manganese gallium nitride [No. 63] | r2SCAN | mean atomic volume: 12 Å³ per atom [experimental value: Mn3GaN (Pm-3m): volume 11.85 Å³/atom (diffraction)]
zirconium(IV) oxide [No. 125] | r2SCAN | mean atomic volume: 11 Å³ per atom [experimental value: ZrO2 (P21/c): volume 11.72 Å³/atom (diffraction)]
CdInSn2O6 [R3] | r2SCAN | mean atomic volume: 13 Å³ per atom
orthopyroxene zinc metasilicate | r2SCAN | mean atomic volume: 11 Å³ per atom [experimental value: volume 10.91 Å³/atom (diffraction)]
Cd4Sn4S2Te5Se [P2/m] | PBEsol | mean atomic volume: 26 Å³ per atom
Sr$_8$ON$_4$ [No. 216] | r²SCAN+rVV10 | mean atomic volume: 25 Å³ per atom
V$_2$Ag$_3$LiK$_2$O$_8$ [No. 81], biaxially strained by -1% in the (001) plane | PET-OMat-S+D3(BJ) (machine-learned potential) | mean atomic volume: 15 Å³ per atom
CdCaOS [No. 186] | HSE06 | mean atomic volume: 20 Å³ per atom
Ga$_4$Cu$_4$La$_3$ [No. 71] | r2SCAN | mean atomic volume: 21 Å³ per atom
CuAtO$_4$H [No. 62] | r²SCAN+U | mean atomic volume: 12 Å³ per atom
YCa$_2$Se$_3$ [No. 164] | r²SCAN+rVV10 | mean atomic volume: 25 Å³ per atom
Zn$_{12}$Au$_6$Ba [No. 166] | r2SCAN | mean atomic volume: 18 Å³ per atom